Computed values

We ran r2SCAN meta-GGA on CaMg₄Si₃ (P4/mmm) and found that its shear modulus is 40.4 GPa, its Young's modulus is 98.7 GPa, its Poisson ratio is 0.22, its density is 2.16 g/cm³, its hydrostatic bulk modulus is 58.7 GPa and its universal anisotropy index is 0.13.
We ran DFT (PBEsol) on SrWO₄ (strontium tungstate) (P2/c) and found that its lowest optical phonon at the zone centre (negative if imaginary) is 64.70 cm⁻¹.
We ran r2SCAN meta-GGA on the (110) surface of UNi4Zn (F-43m) and found that its work function is 3.89 eV.
When GeS₃Te₃Y₈ (R-3m) is calculated with r2SCAN+rVV10, the unscreened plasma energy of free electrons is 2.21 eV, the least unscreened plasma energy over polarisations is 1.53 eV, the lowest plasmon is 16.29 eV, the sunlight absorbed by an opaque piece is 54 %, the daylight through a 10 nm film is 46 % and the width of hyperbolic range is 0.00 eV.
We ran PET-OMat-S (machine-learned potential) on Co₉FeTi₂ (P4/mmm) and found that its bulk modulus is 154 GPa.
We ran r2SCAN + spin-orbit coupling on O₆Re₂Sb (C2/c) (remark: The undoped crystal's own electrons and holes change the coefficient by 10 μV/K or more up to 10²¹ per cm³ at 300 K, up to 10²¹ at 600 K and up to 10²¹ at 900 K, and the second set's often at heavier doping and lower temperature too. Those values, of which some even have their sign reversed, hang on the overlap, and on giving electrons and holes the same relaxation time. r2SCAN can close a real gap. HSE06 gives these bands no gap) and found that its undoped carriers of each sign (300 K) is 1.9e+21 per cm³, its undoped carriers of each sign (600 K) is 2e+21 per cm³ and its undoped carriers of each sign (900 K) is 2.1e+21 per cm³.
We ran r2SCAN meta-GGA on F₆HfNaRb (P-31c) and found that its calculated least direct gap is 7.96 eV and its calculated band gap with spin-orbit coupling is 7.95 eV.
When C₁₆H₂₀N₄O₄ (P-1) is calculated with HSE06 hybrid DFT, the calculated band gap is 4.38 eV.
We ran optB86b-vdW on the (010) S₆Sn₅ surface (C2/m) (d_slab = 16.9 Å) (remark: doubtful: it includes the strain energy of another functional's geometry) and found that its surface energy is 0.60 J/m2.
We ran r2SCAN meta-GGA on Y2PtB10 (Pbam) and found that its interband ε2 (3 eV) is 9.8 and its interband ε2 (5 eV) is 7.7.
When GeK₂SSe₂ (C2/m) is calculated with r2SCAN+rVV10, the nearest neighbours (Ge–S) is 2.29 Å, the nearest neighbours (Ge–Se) is 2.30 Å and the nearest neighbours (K–Se) is 3.20 Å.
We ran r2SCAN meta-GGA on an O interstitial complexed with an O interstitial in corundum (alumina) and found that its binding energy (positive if they attract) (O_i(+1) + O_i(+1) → O_i–O_i(+2)) is 0.17 eV, its binding energy (positive if they attract) (O_i(0) + O_i(+1) → O_i–O_i(+1)) is 0.45 eV, its binding energy (positive if they attract) (O_i(0) + O_i(0) → O_i–O_i(0)) is 0.32 eV and its binding energy (positive if they attract) (O_i(-2) + O_i(0) → O_i–O_i(-2)) is 0.75 eV.
When BaGa₁₂Rh₆ (R-3m) is calculated with r2SCAN meta-GGA, the permittivity at 633 nm (ε1) is -0.53 and the permittivity at 633 nm (ε2) is 20.
When CaGeTe2 (Pm) is calculated with HSE06 hybrid DFT, the calculated least direct gap is 1.39 eV.
When B₅Fe₁₂Si (Immm) is calculated with r2SCAN meta-GGA, the nearest neighbours (B–B) is 1.82 Å, the nearest neighbours (Fe–B) is 2.08 Å and the nearest neighbours (Fe–Si) is 2.39 Å.
When orthorhombic perovskite O₃SrTc (Pnma) is calculated with r2SCAN meta-GGA, the electron density of states mass is 2.3 m_e, the effective density of conduction states at 300 K is 9e+19 per cm³, the distance to the next conduction band of its spin is 0.00 eV, the hole mass is 2.8 m_e, the hole density of states mass is 11 m_e and the effective density of valence states at 300 K is 8.5e+20 per cm³.
We ran PBEsol+SOC on AsIn₂N (P-4m2) (-0.8% (001) biaxial strain) and found that its calculated band gap is 0.00 eV.
We ran r2SCAN meta-GGA on Ca₃Mn₈NaSi₈ (P4/mmm) and found that its volume is 17.6 Å³/atom.
When S on O's site in C12H10CdN2O8 (P2/c) (site 4g at 0.25 0.05 0.2, in equilibrium with the phases into which the crystal would decompose) is calculated with r2SCAN+rVV10 with HSE06 band edges, the formation energy with Fermi level in mid gap is 0.10 eV.
When HgₓMg₁₋ₓTe (x = 0.25)/MgTe, (001) orientation, at the in-plane lattice constant of CdTe is calculated with HSE06 + spin-orbit coupling, the electron barrier from the first layer into the second is 0.799 eV, the hole barrier from the first layer into the second is 0.337 eV, the calculated first layer's gap is 1.799 eV and the calculated second layer's gap is 2.935 eV.
We ran r2SCAN meta-GGA on Ga₁₂PdY₄ (Im-3m) and found that its electron phonon coupling lambda is 0.31, its three lowest branches share of lambda is 13 %, its superconducting temperature is 0.00 K, its superconducting temperature anisotropic is 0.00 K, its Sommerfeld coefficient with phonon enhancement is 11 mJ/(K² mol of formula units) and its states of both spins at Fermi level is 0.22 per eV per atom.
When BaGa₂Mg₄Si (P4/mmm) is calculated with r2SCAN meta-GGA, the lowest optical phonon at the zone centre (negative if imaginary) is 92.18 cm⁻¹.
We ran r2SCAN+rVV10 on Sb4Te2Se (R-3m) and found that its states at Fermi level with spin-orbit coupling is 0.08 per eV per atom.
We ran r2SCAN+rVV10 shifted to the HSE06 gap on Cl₅Cs₂OOs (I4mm) and found that its refractive index at long wavelengths is 1.87, its electronic permittivity is 3.50, its refractive index at 589 nm is 1.91, its birefringence at long wavelengths is 0.024, its birefringence at 589 nm is 0.025 and its onset of direct absorption at 1 per μm is 2.96 eV.
We ran DFT (PBEsol) on GeNiTi (P-62m) and found that its volume is 13.5 Å³/atom.
When Y3Mo on amorphous ZrO2 is calculated with r2SCAN meta-GGA (remark: a learned potential made the glass), the work function of the parted electrode is 3.11 eV.
When the (111) Cd₄Cu₅Mg surface (P4/mmm) is calculated with r2SCAN meta-GGA, the surface energy is 1.09 J/m2.
When BaBe2CoF8 (C2/m) is calculated with HSE06 hybrid DFT, the calculated least direct gap is 5.27 eV.
When Ni₂ScSi₃ (I4/mmm) is calculated with r2SCAN meta-GGA, the mean Bader basin volume (Sc) is 10.7 Å³, the mean Bader basin volume (Ni) is 14.6 Å³ and the mean Bader basin volume (Si) is 14.8 Å³.
We ran TPSS on L12 Ni₃Sn and found that its energy of formation is -0.24 eV/atom. Experiment gives Ni3Sn (P63/mmc) a formation enthalpy of -93.8 kJ/mol.
We ran HSE06+D3 on Br₂ClSi (C2/m) (under 2 GPa pressure) and found that its calculated band gap is 5.41 eV.
When a Ga-for-Al substitution (next to 3 As and 1 P) in Al₆As₅P (C222) (1 of 12 replaced) is calculated with HSE06 hybrid DFT, the calculated widest gap near the Fermi level is 2.029 eV and the calculated gap between filled and empty levels is 2.029 eV.